Calculated properties

Bi<sub>2</sub>SeSI<sub>2</sub> [Pm, #6] by r2SCAN+rVV10 => calculated band gap 1.67 eV
LiSrInAs<sub>2</sub> [C2/m, #12] by hybrid DFT (HSE06) => calculated band gap 0.75 eV
LaHf<sub>2</sub>In<sub>3</sub> [P4/mmm, #123] by WC => calculated band gap 0.00 eV
K<sub>3</sub>Sc(PO<sub>4</sub>)<sub>2</sub> [P-3m1, #164] by hybrid DFT (HSE06) => calculated band gap 6.12 eV
ZnWO4 [P2/c], +2.4% uniaxial strain along [001] by GW (G0W0@HSE06) => calculated band gap 4.90 eV
RbBeCmF<sub>6</sub> [P2<sub>1</sub>/m, #11] by hybrid DFT (HSE06) => calculated band gap 7.55 eV
RbCu<sub>2</sub>VS<sub>4</sub> [Ama2, #40] by hybrid DFT (HSE06) => calculated band gap 2.19 eV [measured: band gap = 1.45 eV (optical measurement)]
LaCoNiAs<sub>2</sub> [I-4m2, #119] by hybrid DFT (HSE06) => calculated band gap 0.00 eV
La<sub>3</sub>Sn<sub>4</sub>Ge<sub>2</sub> [C2/m, #12] by hybrid DFT (HSE06) => calculated band gap 0.00 eV
TlMgInI<sub>2</sub>Br<sub>4</sub> [C2, #5], on the lattice of TlCdInI2Br4 by TM => calculated band gap 2.40 eV
In<sub>2</sub>ZnSiO<sub>4</sub> [C2/m, #12], +4.5% biaxial strain in the (001) plane by DFT (LDA) => calculated band gap 0.00 eV
SmOBr [P4/nmm, #129] by hybrid DFT (HSE06) (remark: doubtful) => calculated band gap 3.31 eV
V<sub>7</sub>W<sub>6</sub> (10-11) surface [R-3m, #166], 4.2 Å film by SG4 => calculated band gap 0.00 eV
Li2SOH2 [Pmn21] by hybrid DFT (HSE06) => calculated band gap 4.54 eV
zincblende BeS by hybrid DFT (HSE06) => calculated band gap 4.09 eV [measured: band gap = 5.5 eV]
Al<sub>16</sub>O<sub>23</sub> [P1, #1] by hybrid DFT (HSE06) => calculated band gap 4.34 eV